First-principles data

lead telluride (PbTe) (space group P4_2/mnm, #136), on the lattice of HgTe
functional: r²SCAN
remark: without LO-TO splitting
highest phonon wavenumber at q = 0 (without LO–TO splitting): 182 cm-1
expt.: unstrained PbTe (rock salt, Fm-3m): highest zone-centre phonon 18 cm⁻¹ (5 K, optical spectroscopy)

Pd3GeO8 (space group R-3m, #166), temperature: 300
functional: Boltzmann equation in PET-MAD, on a structure that the potential relaxed and DFT didn't
proportion of lattice thermal conductivity due to interband phonon tunnelling at room temperature (Boltzmann transport, machine-learned interatomic potential): 1.00 %
relative contribution of four-phonon processes to the scattering of heat-carrying modes at room temperature, from the Boltzmann transport equation with a machine-learned potential: 3.0 %
thermal-conductivity-weighted median phonon mean free path at room temperature from the BTE with a machine-learning interatomic potential: 191.1 nm
lattice thermal conductivity along the a axis at room temperature from the Boltzmann transport equation with a machine learning interatomic potential: 41.69 W/(m K)
κ_lat along the b axis at room temperature from the phonon Boltzmann equation with a machine-learned potential: 41.69 W/(m K)
phonon thermal conductivity along the c axis at room temperature from the BTE with an ML potential: 52.46 W/(m K)

Li2SiSeS2 (space group Cc)
functional: LC-ωPBE
V/N: 20.2 Å^3/atom

monoclinic ZrO2 (space group P21/c), Ga on Zr's site next to Sc on Zr's site
functional: HSE06
metastable (-1/-2) level relative to the valence band maximum: 1.09 eV
metastable (-1/-2) level's depth below the conduction band minimum: 4.11 eV

YSc2Zr (space group C2/m)
functional: r²SCAN
remark: metallic, and in good metals electrons carry most of the heat
B/G: 1.84
longitudinal sound velocity: 4.65 km/s
shear wave velocity: 2.61 km/s
average sound velocity: 2.90 km/s
Debye temperature (ΘD): 289 K
κL,min: 0.62 W/(m K)

intermetallic Hf3Pb (space group Pm-3n, #223)
functional: HSE06
remark: doubtful: it includes the strain energy of another functional's geometry
enthalpy of formation: -0.03 eV/atom

Fe6Ni5Ir (space group Cmmm)
functional: r²SCAN
Js: 1.79 T
electron spin polarisation at εF: -55 %

ThSiBr (space group P-3m1, #164)
functional: r²SCAN+rVV10
enthalpy of formation: -1.27 eV/atom

intermetallic Zr3RhIrIn3 (space group P-6, #174)
functional: r²SCAN
maximum phonon energy: 30 meV

Zr2Te2Se (space group P-3m1, #164)
functional: r²SCAN+rVV10
Vzz(Zr): -2.31 ×10²¹ V/m²
quadrupole asymmetry parameter for zirconium: 0.00
size of the Zr NMR quadrupolar coupling CQ: 9.82 MHz
position of the highest-frequency peak in the zirconium NQR spectrum: 2.95 MHz
Vzz(Te): -4.74 ×10²¹ V/m²
quadrupole asymmetry parameter for tellurium: 0.00

Mn2O3Br (space group Pnma, #62)
functional: r²SCAN+U shifted to the HSE06 gap
refractive index n (λ → ∞): 2.52
high-frequency dielectric constant: 6.35
real refractive index (589 nm): 2.84
birefringence in the long-wavelength limit: 0.204
birefringence at 589 nm: 0.247
energy at which direct absorption first reaches 1 per micrometre: 1.85 eV

scandium cobalt boride (ScCo3B) (space group Pm-3m, #221)
functional: r²SCAN
absorption cross section per unit volume of a small sphere in water from 400 to 700 nm: 13 μm²/μm³
absorption cross section per unit volume of a small sphere in water from 700 to 1350 nm: 3.3 μm²/μm³

intermetallic Mg5NiRh4 (space group P4/mmm, #123)
functional: r²SCAN
product of resistivity and electron mean free path along the least favourable axis: 18.4 ×10⁻¹⁶ Ω m²

rubidium vanadium bromide (RbVBr3) (space group P6_3/mmc, #194)
functional: r²SCAN
net magnetization: 0.60 μB per atom

intermetallic PrZn3 (space group Pnma, #62)
functional: r²SCAN
average Bader volume per Pr atom: 21.5 Å3
average Bader volume per Zn atom: 19.0 Å3

scandium gold oxide (Sc3AuO) (space group P4/mbm, #127)
functional: r²SCAN
C11: 237 GPa
C12: 65.6 GPa
C13: 79.0 GPa
C33: 210 GPa
C44: 81.2 GPa
C66: 72.0 GPa